Crystal; Symmetry; System; Theory; Result; lab value
orthorhombic HfSr2S4; Pbam; -; r²SCAN+rVV10; "S_vib(50 K) 25.2 J/(mol K); S_vib(100 K) 75.6 J/(mol K); S_vib(200 K) 164.5 J/(mol K); S_vib(298 K) 226.8 J/(mol K); S_vib(600 K) 343.7 J/(mol K); S_vib(1000 K) 431.9 J/(mol K)"; -
monoclinic Ni3Ca2O8; C2/m; -; r²SCAN+U; "C_V at 50 K 17 J/(mol K); C_V at 100 K 68 J/(mol K); C_V at 200 K 168 J/(mol K); C_V at 298 K 230 J/(mol K); C_V at 600 K 295 J/(mol K); C_V at 1000 K 313 J/(mol K)"; -
orthorhombic Ni3Mo; Pmmn; ε_biax = -2.4% in the (010) plane; PBEsol+DMFT; electronic specific heat coefficient C_el/T 12.364 mJ/(mol K²); -
Mg3Rh2Ag; P4/mmm; -; r2SCAN meta-GGA; "distance to the convex hull 15 meV per atom; cohesive energy (E_coh) 3.57 eV/atom; total density of states (TDOS) at E_F 0.30 per eV per atom; Sommerfeld constant without mass enhancement 4.32 mJ/(mol K²); calculated density 6.81 g/cm³"; -
tetragonal La2AsSe; P4/mmm; -; r2SCAN meta-GGA; "frequency of the lowest Γ-point optical mode (negative values denote imaginary frequencies) 80.08 cm⁻¹; average linear thermal expansion coefficient at room temperature 9.363 ppm/K; linear thermal expansivity normal to the c-axis at room temperature 9.378 ppm/K; α_c at room temperature 9.334 ppm/K; Grüneisen constant γ at room temperature 1.465; heat capacity at room temperature under constant pressure 98.92 J/(mol K)"; -
PdTi5S10; P-1; -; r2SCAN meta-GGA; "distance to the convex hull 2 meV per atom; cohesive energy (E_coh) 4.99 eV/atom; total density of states (TDOS) at E_F 0.18 per eV per atom; Sommerfeld constant without mass enhancement 7.0 mJ/(mol K²); calculated density 3.68 g/cm³"; -
orthorhombic GaNi2Mg6; Immm; -; r2SCAN meta-GGA; "distance to the convex hull 78 meV per atom; cohesive energy (E_coh) 2.61 eV/atom; total density of states (TDOS) at E_F 0.44 per eV per atom; Sommerfeld constant without mass enhancement 9.27 mJ/(mol K²); calculated density 3.38 g/cm³"; -
tetragonal SnNi5B; P4/mmm; -; r2SCAN meta-GGA; "distance to the convex hull 97 meV per atom; cohesive energy (E_coh) 4.81 eV/atom; total density of states (TDOS) at E_F 0.66 per eV per atom; Sommerfeld constant without mass enhancement 10.92 mJ/(mol K²); calculated density 8.99 g/cm³; E_form (SOC) -0.134 eV/atom"; -
tetragonal Ga2VTi5; P-4m2; -; r2SCAN meta-GGA; "distance to the convex hull 33 meV per atom; cohesive energy (E_coh) 4.54 eV/atom; total density of states (TDOS) at E_F 1.00 per eV per atom; Sommerfeld constant without mass enhancement 18.88 mJ/(mol K²); calculated density 5.61 g/cm³"; -
Mo5W4Al; P4/mmm; on the lattice of Ta5W4Al; PBEsol+DMFT; electronic specific heat coefficient C_el/T 19.22 mJ/(mol K²); -
tetragonal Al4Ga3PdLa2; P-4m2; -; r2SCAN meta-GGA; "distance to the convex hull 58 meV per atom; cohesive energy (E_coh) 4.14 eV/atom; total density of states (TDOS) at E_F 0.34 per eV per atom; Sommerfeld constant without mass enhancement 8.1 mJ/(mol K²); calculated density 5.79 g/cm³"; -
hexagonal MnMoP; P-62m; -; r2SCAN meta-GGA; "distance to the convex hull 21 meV per atom; cohesive energy (E_coh) 4.57 eV/atom; total density of states (TDOS) at E_F 0.45 per eV per atom; Sommerfeld constant without mass enhancement 3.15 mJ/(mol K²); calculated density 7.88 g/cm³"; -
tetragonal Pt3Ni; P4/mmm; -; r2SCAN meta-GGA; "S_vib(50 K) 17.2 J/(mol K); S_vib(100 K) 54.8 J/(mol K); S_vib(200 K) 112.4 J/(mol K); S_vib(298 K) 149.6 J/(mol K); S_vib(600 K) 217.6 J/(mol K); S_vib(1000 K) 268.4 J/(mol K)"; -
orthorhombic InLaBa2S5; Cmc21; -; r²SCAN+rVV10; "S_vib(50 K) 45.0 J/(mol K); S_vib(100 K) 120.6 J/(mol K); S_vib(200 K) 241.2 J/(mol K); S_vib(298 K) 323.1 J/(mol K); S_vib(600 K) 475.2 J/(mol K); S_vib(1000 K) 588.6 J/(mol K)"; -
orthorhombic Al2Ru; Fddd; -; r2SCAN meta-GGA; "frequency of the lowest Γ-point optical mode (negative values denote imaginary frequencies) 133.9 cm⁻¹; average linear thermal expansion coefficient at room temperature 7.655 ppm/K; Grüneisen constant γ at room temperature 1.649; heat capacity at room temperature under constant pressure 64.68 J/(mol K); S(298.15 K) 64.14 J/(mol K)"; heat capacity 62.01 J/(mol K) (orthorhombic TiSi2 type, ceramic, 300 K, laser flash)
cubic SnScBa2O6; Fm-3m; -; r2SCAN meta-GGA; "frequency of the lowest Γ-point optical mode (negative values denote imaginary frequencies) 109.4 cm⁻¹; average linear thermal expansion coefficient at room temperature 8.412 ppm/K; Grüneisen constant γ at room temperature 1.456; heat capacity at room temperature under constant pressure 216.0 J/(mol K); S(298.15 K) 249.5 J/(mol K)"; -